Computed values

When Hf2SnH (space group I4/mcm) is calculated with PBEsol, the ρ_calc is 12.02 g/cm3 and the D(E_F) is 0.37 per eV per atom.
When TaNi2 (space group I4/mmm) (-1% uniaxial strain along [110]) is calculated with PBEsol, the average DOS within approximately ±0.2 eV of the Fermi level is 0.441 states/eV per atom, the mean Fermi velocity ⟨v_F⟩ is 4.181 10⁵ m/s, the direction-averaged ω_p is 4.279 eV, the product of resistivity and electron mean free path, averaged over directions is 12.72 10⁻¹⁶ Ω m², the strain energy E_s is 1.487 meV per atom and the tension-positive uniaxial stress is -3.674 GPa.
We ran HSE06 on potassium magnesium carbonate (space group R-3m, no. 166) and found that its atomic volume is 12.3 A^3/atom.
In the lab, ZrSe2 (P-3m1) shows a smallest direct gap of 1.61 eV. We ran r2SCAN0 on ZrSe2 (space group P42/nmc) and found that its calculated direct band gap is 2.135 eV.
We ran r2SCAN on As4Co4Sc3 (space group Immm, no. 71) and found that its ρ_calc is 6.92 g/cm3, its formation energy with respect to competing phases is 103 meV per atom, its cohesive energy per atom is 4.66 eV per atom and its D(E_F) is 0.29 per eV per atom.
When cadmium germanium nitride (space group R-3m, no. 166) is calculated with LDA, the atomic volume is 10.7 A^3/atom.
We ran PBEsol, from the optical spectrum on CaHf3S6 (space group C2/m, no. 12) (wavelength: 633, thickness: 10) and found that its ħω_p (Drude) is 3.87 eV.
We ran HSE06 on Cs5F9Pb2 (space group R32, no. 155) and found that its calculated electronic band gap is 4.91 eV.
When AgTi2 (space group I4/mmm, no. 139) (+3% equibiaxial strain in (001)) is calculated with PET-OMAD-S (machine-learned potential), the atomic volume is 16.7 A^3/atom.
We ran r2SCAN on O9Pr4Sr3 (space group R3, no. 146) and found that its ρ_calc is 5.53 g/cm3.
Experiment gives CdTe (F-43m) a shear modulus of 13.9 GPa (polycrystal), a Young's modulus of 38.1 GPa (literature aggregate value), a Poisson's ratio of 0.4 and a longitudinal speed of sound of 3.08 km/s. When rocksalt cadmium telluride is calculated with PBEsol, the average DOS within approximately ±0.2 eV of the Fermi level is 0.444 states/eV per atom, the mean Fermi velocity ⟨v_F⟩ is 5.995 10⁵ m/s, the Hill-averaged shear modulus G_H is 22.34 GPa, the polycrystalline Young's modulus (Hill) is 59.22 GPa, the Poisson's ratio ν_H in the Hill approximation is 0.326 and the longitudinal wave velocity of the polycrystalline aggregate is 3.426 km/s.
When LiFeSi2O6 (space group P21) is calculated with r2SCAN+U, the calculated electronic band gap is 1.68 eV.
When AuCl3Cs4 (space group Pm-3m, no. 221) is calculated with r2SCAN, the magnetization M is 0.00 Bohr magnetons per atom.
When lithium oxide (space group Fm-3m, no. 225) (+2% equibiaxial strain in (001)) is calculated with PET-OMAD-S (machine-learned potential), the orientation-averaged phonon thermal conductivity at 300 K is 13.88 W/(m·K), the phonon thermal conductivity perpendicular to the c-axis at 300 K is 13.95 W/(m·K), the c-axis lattice thermal conductivity at 300 K is 13.74 W/(m·K) and the isotopically pure lattice thermal conductivity κ_pure at 300 K, averaged over x, y and z is 14.17 W/(m·K).
When a 2D sheet of ordered In0.5Ga0.5Se (space group P3m1, no. 156) (2-layer) is calculated with SevenNet-0+D3(BJ) (machine-learned potential), the cleaving energy is 0.30 J/m2.
We ran HSE06 on Ba3Pb4Se2Te5 (space group R3m, no. 160) and found that its calculated electronic band gap is 1.44 eV.
We ran PBEsol on TiTaNbC3 (space group I4mm) and found that its min. optical phonon freq. at Γ (imag. as negative) is 166.3 cm^-1, its phonon-induced electrical resistivity parallel to the basal plane at 300 K is 16.54 micro-ohm cm, its phonon-limited resistivity along the c axis at 300 K is 15.13 micro-ohm cm, its λ_ep is 0.569 and its electron MFP at 300 K is 5.666 nm.
We ran r2SCANh on Mg3ZnS4 (space group P2/m) and found that its atomic volume is 18.1 A^3/atom.
We ran r2SCAN+D4 on HgNbO6V (space group Cm, no. 8) and found that its enthalpy of formation is -2.22 eV per atom.
Measurements on InN (P63mc) find a formation enthalpy of -4.8 kcal/mol, or -0.104 eV/atom (298 K). We ran LDA on indium nitride (remark: doubtful: it includes the strain energy of another functional's geometry) and found that its enthalpy of formation is -0.21 eV per atom.
We ran HSE06 on Cs3TlF4 (space group Pm-3m) and found that its calculated smallest direct gap is 5.94 eV.
When CsNaO3Ti (space group Cmcm, no. 63) is calculated with r2SCAN+rVV10, the ρ_calc is 4.50 g/cm3, the formation energy with respect to competing phases is -11 meV per atom and the cohesive energy per atom is 5.26 eV per atom.
We ran r2SCAN on cesium stannate (space group Cmcm, no. 63) and found that its atomic volume is 21.4 A^3/atom.
We ran r2SCAN on CaCo2Y4 (space group P-3m1, no. 164) and found that its atomic volume is 28.9 A^3/atom.